The first ionization energy of the krypton (Kr) atom is 1351 kJ/mol. Beryllium (Be)'s first ionization energy is 900 kJ/mol. The measured first ionization energy of fluorine (F) is 1681 kJ/mol. In the gas phase, radon (Rn) has a first ionization energy of 1037 kJ/mol as a free atom. The first ionization energy of the iridium (Ir) atom is 865 kJ/mol. The first ionization energy of the tellurium (Te) atom is 869 kJ/mol.